Within DFT (LDA), trigonal ordered ZnS0.5Se0.5 (space group #156) is found to have an energy of formation of -0.8 eV/atom.
B2 RbCl was studied in PET-OMAD-S (machine-learned potential), where its shear modulus (Hill average) equals 11.35 GPa, its Young's modulus (Hill average) equals 28.56 GPa, its elastic constant C11 equals 43.28 GPa, its elastic constant C12 equals 7.98 GPa, its elastic constant C44 equals 8.38 GPa and its Poisson's ratio (Hill average) equals 0.259. Measurements on RbCl (Fm-3m) find a shear modulus of 7.4 GPa (polycrystal, 298 K) and a Poisson's ratio of 0.268 (298.15 K). Measurements on RbCl (cubic, Fm-3m) find a Young's modulus of 21 GPa (polycrystal, 293 K).
trigonal AlBNP (space group #156) (+0.5% uniaxial strain along [11-20]) was studied in rSCAN, where its mean electron mass equals 0.42 m_e.
hexagonal TiCoB (space group #189) was studied in the RPA on formation and cohesion (on PBEsol's orbitals) (remark: from hcp Ti and ferromagnetic hcp Co), where its formation energy by the RPA equals -0.69 eV per atom.
Within DFT (r2SCAN), AgBiSnS3 (space group Pmn21) is found to have a volume of 28 Å³/atom.
Within DFT (r2SCAN), hexagonal SrRh3Ga2 (space group #191) is found to have an energy of formation of -0.7 eV/atom.
Within DFT (LDA), a sheet of monoclinic TiSnSe4 (space group #10) (4 layers) (remark: doubtful: it includes the strain energy of another functional's geometry) is found to have a cleavage energy of 0.3 J/m2.
Within PET-OMAD-S (machine-learned potential), tetragonal TiNb2Ru3 (space group #123) is found to have an energy of formation of -0.4 eV/atom.
cubic AcFeO3 (space group #221) was studied in r2SCAN+U, where its net moment equals 0.0 μB/atom.
tetragonal B3N2P (space group #119) was studied in DFT (PBEsol), where its elastic constant C33 equals 568.4 GPa, its elastic constant C44 equals 294.4 GPa, its Poisson's ratio (Hill average) equals 0.147, its Vickers hardness (empirical estimate) equals 38.27 GPa, its longitudinal speed of sound in a polycrystal equals 13.57 km/s and its transverse speed of sound in a polycrystal equals 8.723 km/s.
Within DFT (r2SCAN), MnCo2B4 (space group Immm) is found to have a largest atomic moment of 2.41 μB, a magnetisation of 0.00 T, a size of the spin polarisation at Fermi level of 0.0 % and a lead of parallel spins over the best other order of -82 meV per magnetic atom.
Within DFT (r2SCAN), orthorhombic MgMn4BeAs4 (space group #16) is found to have a density of 4.53 g/cm³, an energy above competing phases of 76 meV/atom and a cohesive energy of 3.39 eV/atom.
Within PET-OMAD-S (machine-learned potential), rhombohedral RbInSe2 (space group #166) is found to have a volume of 28 Å³/atom. Experiment gives RbInSe2 (C2/c) a volume of 32.77 Å³/atom (diffraction).
Within DFT (r2SCAN), monoclinic AgRuF4 (space group #14) is found to have a volume of 14 Å³/atom.
TiTaRuAl (space group P4mm) was studied in PET-MAD-S 1.6 (machine-learned potential), where its bulk modulus equals 150 GPa.
Within DFT (r2SCAN), tetragonal MgTiIr2Sb2 (space group #122) is found to have a volume of 20 Å³/atom.
Within SevenNet-0 (machine-learned potential), rhombohedral AlZrC2 (space group #166) is found to have a shear modulus (Hill average) of 107.1 GPa, a Young's modulus (Hill average) of 270.0 GPa, an elastic constant C11 of 421.8 GPa, an elastic constant C12 of 159.7 GPa, an elastic constant C13 of 86.44 GPa and an elastic constant C33 of 257.8 GPa.
RbIO3 (space group R3m) was studied in DFT (PBE), where its energy of formation equals -0.9 eV/atom.
trigonal CaAlSiH (space group #156) (-3% biaxial strain in the (0001) plane) was studied in revPBE+D3(BJ), where its theoretical band gap equals 0.4 eV.
cubic CaF2 (space group #225) was studied in GW (G₀W₀@PBEsol), where its theoretical band gap equals 10.6 eV. In experiments on CaF2 (Fm-3m), the band gap is 12.0 eV (fluorite).
Within G₀W₀@r2SCAN (with r2SCAN's spin-orbit coupling added), rhombohedral Ca2SbCl (space group #166) is found to have a theoretical least direct gap by G0W0 with spin-orbit coupling of 1.68 eV and a theoretical excess of the least direct gap over the band gap by G0W0 with spin-orbit coupling of 0.00 eV.
tetragonal Fe2VSb3O12 (space group #109) was studied in r2SCAN+U, where its volume equals 11 Å³/atom.
Within r2SCAN+rVV10, tetragonal Rb2HfBr6 (space group #87) is found to have a highest vibration at Γ, without the longitudinal shift of 210 cm⁻¹, a strongest Raman line between 120 and 400 cm⁻¹ of 210 cm⁻¹, a scattering efficiency of the strongest Raman line between 120 and 400 cm⁻¹ of 240.2 10⁻⁹ per cm and steradian, a scattering efficiency of all the Raman lines between 120 and 400 cm⁻¹, longitudinal ones aside of 240.7 10⁻⁹ per cm and steradian and a share of the strongest Raman line between 120 and 400 cm⁻¹ in the spectrum's area of 34 %.
Within r2SCAN, from the elastic constants, LiFe3NiP12 (space group R-3) is found to have a longitudinal sound speed of a polycrystal of 8.34 km/s, a shear sound speed of a polycrystal of 5.08 km/s and a Debye temperature from the elastic constants of 698 K.
Within DFT (r2SCAN), orthorhombic SrMnP2 (space group #67) is found to have a density of 3.88 g/cm³, an energy above competing phases of 93 meV/atom and a cohesive energy of 3.84 eV/atom.
Within DFT (PBEsol), NbSiC2 (space group R3m) is found to have a volume of 12 Å³/atom.
Within DFT (PBE), cubic ordered Zr0.5Ti0.5Co (space group #225) is found to have a volume of 15 Å³/atom.
Within DFT (r2SCAN), trigonal Li9Ir4Ga5 (space group #164) is found to have a density of 8.13 g/cm³, a cohesive energy of 3.61 eV/atom and a states at Fermi level of 0.31 per eV per atom.
Within PET-OMat-S (machine-learned potential), trigonal TiSi2C3 (space group #156) (+0.75% biaxial strain in the (0001) plane) is found to have an energy relative to the unstrained cell of 1.707 meV/atom and a mean in-plane stress, positive in tension of 3.141 GPa.
Within r2SCAN+rVV10, Ta4SiSb2I2 (space group C2/m) is found to have a volume of 26 Å³/atom.
Within hybrid DFT (HSE06), monoclinic Rb2O2H(OH)·H2O (space group #6) is found to have a theoretical band gap of 4.8 eV.
tetragonal Zr2CN (space group #123) was studied in DFT (r2SCAN), where its density of states within about 0.2 eV of the Fermi level equals 0.237 states/eV per atom and its mean Fermi velocity equals 8.529 10⁵ m/s.